Simulation summary

Calculations on wurtzite ZnS in P63mc (-3% biaxial strain in the (0001) plane, other dimensions held) with PBEsol+D3 yield a CBM effective mass of 0.19 m_e. In experiments on unstrained ZnS (P63mc), the electron mass is 0.28 m_e (experimental value quoted from Madelung's 1992 compilation). Calculations on NaNGeO in #160 with SCAN yield a CBM effective mass of 0.34 m_e. Calculations on CaCdC₂O₆ in #148 (cell parameters taken from CaMgC₂O₆) with GGA-PBEsol yield a CBM effective mass of 1.11 m_e. Calculations on Ag₂PdI₄ in #64 with r²SCAN+rVV10 yield a CBM effective mass of 1.44 m_e.